Simulation summary

We ran WC on wurtzite ZnO (P6_3mc, #186) (+0.75% uniaxial strain parallel to [0001]) and found that its lowest q = 0 optical phonon frequency ν_opt (minus sign if imaginary) is 81.90 cm⁻¹. We ran r²SCAN+rVV10, from the Fermi surface on Cs2PdPb6 intermetallic (P-62m, #189) and found that its mean free-carrier plasma frequency ωpl is 2.80 eV. When CrLi3H2O2 (Cmmm, #65) is calculated with r2SCAN, the crystal density is 2.77 g/cm^3, the decomposition energy (negative if stable) is -23 meV per atom and the cohesive energy is 3.79 eV per atom. In the lab, unstrained CaSe (NaCl structure, Fm-3m) shows a band gap of 3.85 eV (2 K, indirect, X-Gamma). When rocksalt CaSe (Fm-3m, #225) ((001) in-plane biaxial strain of -3%) is calculated with GW (G0W0@PBE), the calculated electronic band gap is 3.4 eV. We ran r2SCAN on the sodium lithium gold antimonide Na2Li3AuSb2 (P6_3/mmc, #194) and found that its calculated electronic band gap is 0.4 eV. Experimentally, LiInO2 (I41/amd) has an optical gap of 4.0 eV (from a Tauc plot, at an unstated temperature, by diffuse reflectance, on a powder). We ran PBEsol on LiInO2 (I41/amd) (+2% biaxial strain in the (001) plane) and found that its calculated electronic band gap is 2.0 eV. We ran r2SCAN on Ag2MgGeS4 (I-42m) and found that its crystal density is 4.09 g/cm^3, its decomposition energy (negative if stable) is 23 meV per atom and its cohesive energy is 3.53 eV per atom. When MnI2 (P-3m1) is measured, the ordered moment is 4.6 μB (CdI2 type, for Mn, helimagnetic phase). We ran r²SCAN+U+rVV10 on the manganese iodide MnI2 (P-3m1, #164) and found that its maximum local moment m_max is 4.63 Bohr magnetons, its magnetic polarization J is 0.00 T and its energy advantage of parallel spin alignment over the best alternative arrangement is -1 meV per magnetic atom. When MgLi2 (Fd-3m) is calculated with PBEsol, the formation energy is 0.0 eV per atom. We ran PET-OMat-S+D3(BJ) (machine-learned potential) on a sheet of Ga2TeSe (R3m) (3 layers) and found that its cleavage energy is 0.3 J/m². When Li2SiF6 (P312) is calculated with the Bethe-Salpeter equation (on r²SCAN's bands), the S1 exciton binding energy (BSE) is 2.209 eV, the energy of the first bright exciton relative to the lowest singlet exciton is 0.000 meV, the E(first non-dark singlet) − E(S1) is 0.000 meV, the total oscillator strength per unit volume of the lowest-energy bright exciton is 0.14 per nm³, the oscillator strength of the first bright exciton along its strongest polarization direction is 0.2 per nm³ and the ΔEST is 372.9 meV. We ran r²SCAN+rVV10 on NbWO2Br4 (Cm) and found that its net spin moment is 0.0 μ_B/atom. When KC8 (Fmmm) is calculated with r2SCAN, the average volume per atom is 12 Å^3/atom. When the potassium tin antimonide KSnSb (R-3m, #166) is calculated with r²SCAN+rVV10, averaged at 300 K, the average hole effective mass is 0.35 m_e. When the barium gold selenide BaAu2Se2 (C2/m, #12) is calculated with r2SCAN, the average volume per atom is 28 Å^3/atom. We ran G0W0@r²SCAN on Zn2SnSiSb4 (I-4) (start: r²SCAN) and found that its lowest direct r2SCAN+G0W0 bandgap is 0.88 eV and its difference between the direct and fundamental band gaps (G0W0 from r2SCAN) is 0.00 eV. We ran r2SCAN on RbSrBeF5 (P3m1) and found that its calculated electronic band gap is 7.7 eV. Experimentally, CuKF3 (I4/mcm) has a volume of 13.48 Å³/atom (diffraction). When d-type CuKF3 is calculated with r2SCAN, the average volume per atom is 13 Å^3/atom. We ran PBEsol on GeSi2O6 (C222, #21) (remark: doubtful) and found that its longest center-to-vertex distance in the O coordination polyhedron is 1.731 Å. We ran PBEsol on Ag2CuRu intermetallic (P3m1, #156) and found that its product of resistivity and electron mean free path, averaged over directions is 8.373 10⁻¹⁶ Ω m², its ρ0λ within the basal plane is 7.209 10⁻¹⁶ Ω m², its c-axis resistivity scaling figure of merit (ρ0λ) is 12.36 10⁻¹⁶ Ω m², its Voigt-Reuss-Hill Poisson ratio ν_VRH is 0.353, its speed of sound (longitudinal, polycrystalline) is 4.732 km/s and its transverse wave speed cT in a polycrystalline solid is 2.255 km/s. When Ge4As2Te7 (R-3m) is calculated with r²SCAN+rVV10, averaged at 300 K, the average hole effective mass is 0.13 m_e. We ran PET-MAD-S 1.6 (machine-learned potential) on ordered Sn0.375Si0.125Ge0.5 (P3m1, #156) (+2% uniaxial strain parallel to [0001]) and found that its strain energy is 3.209 meV per atom and its uniaxial stress (tension positive) is 1.861 GPa. When Mg2Zn intermetallic (Fm-3m, #225) is calculated with r2SCAN, the DOS near EF (about ±0.2 eV) is 0.461 states/eV per atom, the average Fermi velocity is 9.583 10⁵ m/s, the Drude plasma energy ħω_p averaged over directions is 7.479 eV and the product of resistivity and electron mean free path, averaged over directions is 9.280 10⁻¹⁶ Ω m². We ran r2SCAN on the lithium tantalum nitride LiTaN2 (P3m1, #156) and found that its calculated lowest direct bandgap is 2.31 eV. When SnRbCsClF3 (Pnma, #62) is calculated with r²SCAN+rVV10, the crystal density is 4.30 g/cm^3 and the cohesive energy is 3.89 eV per atom. When W2IrAg intermetallic (Pmm2, #25) is calculated with PBEsol, the intrinsic resistivity at 300 K is 29 micro-ohm cm. When BeGeN2 (Cm) is calculated with HSE06, the formation energy is -0.6 eV per atom. We ran r²SCAN+U on MnCrO4H2 (P1, #1) and found that its average volume per atom is 8 Å^3/atom. When the tungsten aluminum nitride WAlN2 (Pmm2, #25) is calculated with SCAN, the DOS near EF (about ±0.2 eV) is 0.219 states/eV per atom and the average Fermi velocity is 5.638 10⁵ m/s. We ran PBEsol on the cesium copper indium chloride Cs2CuInCl6 (P-3m1, #164) and found that its calculated electronic band gap is 1.0 eV. When YSiI (P-3m1, #164) is calculated with PBE, the crystal density is 4.46 g/cm^3, the decomposition energy (negative if stable) is 4 meV per atom, the cohesive energy is 4.40 eV per atom and the electronic density of states at the Fermi level N(EF) is 0.27 per eV per atom. When ordered Ge0.75Si0.25 (P3m1, #156) (-4.5% equibiaxial strain in (0001), other strain components zero) is calculated with PBEsol0, the calculated electronic band gap is 1.0 eV.